Compound & Symmetry & Case & experimental value & Theory & Remark & Result \\
\hline
EuFeGe₃ & #107 & - & - & DFT-PBEsol & - & electronic density of states near the Fermi level (within about 0.2 eV) 1.329 states/eV per atom; electron spin polarization in an energy window around EF 59.86 %; Hill shear modulus 46.01 GPa; polycrystalline Young's modulus (Hill) 119.3 GPa; elastic modulus C11 156.5 GPa; elastic modulus C12 66.52 GPa \\
La₂Ag₄ZnIn₃ & #38 & [100]–[010] shear strain: +2.25% & - & DFT-r2SCAN & doubtful & electronic density of states near the Fermi level (within about 0.2 eV) 0.594 states/eV per atom \\
RbReCl₆ & #148 & -1% biaxial strain parallel to (10-10) & - & DFT-r2SCAN & - & electronic density of states near the Fermi level (within about 0.2 eV) 0.526 states/eV per atom; electron spin polarization in an energy window around EF 100 %; maximum local spin moment 1.412 Bohr magnetons; E_strain 0.430 meV/atom; mean biaxial stress (tension positive) -0.259 GPa \\
PdAu & #166 & -1.5% biaxial strain parallel to (11-20) & - & DFT-r2SCAN & - & electronic density of states near the Fermi level (within about 0.2 eV) 0.641 states/eV per atom; mean Fermi speed 5.053 10⁵ m/s; E_strain 4.964 meV/atom; mean biaxial stress (tension positive) -3.293 GPa \\
Mn₃Sn & #194 & [0001]–[1-100] shear strain: +3.6% & unstrained Mn3Sn (P63/mmc): ordered moment = 3 μB (for Mn, by neutron diffraction) & DFT (LDA) & - & electronic density of states near the Fermi level (within about 0.2 eV) 1.448 states/eV per atom; electron spin polarization in an energy window around EF 54.56 %; maximum local spin moment 1.426 Bohr magnetons \\
Ti₇Ge & #200 & - & - & BEEF-vdW & - & electronic density of states near the Fermi level (within about 0.2 eV) 1.714 states/eV per atom \\
CuBiOTe & #129 & - & - & vdW-DF-cx & - & electronic density of states near the Fermi level (within about 0.2 eV) 0.111 states/eV per atom \\
La3ZnAl3Si2 & P-62m & - & - & r2SCAN+SOC & - & electronic density of states near the Fermi level (within about 0.2 eV) 0.342 states/eV per atom \\
Li2ZnSi & P63/mmc & (0001) surface, 12.2 Å film & - & DFT-r2SCAN & - & electronic density of states near the Fermi level (within about 0.2 eV) 0.084 states/eV per atom \\
PbGeAs₂ & #122 & cell parameters taken from CdGeAs₂ & - & optB86b-vdW & - & electronic density of states near the Fermi level (within about 0.2 eV) 0.459 states/eV per atom \\
YSc₂Sb₃ & - & (100) thin film, parent-cubic {110} orientation, thickness of about 8 Å, with replacement of the outermost yttrium by lutetium & - & DFT-PBEsol & - & electronic density of states near the Fermi level (within about 0.2 eV) 0.310 states/eV per atom \\
Ca₂Au₂AsSb & #156 & - & - & MN15-L & - & electronic density of states near the Fermi level (within about 0.2 eV) 0.110 states/eV per atom \\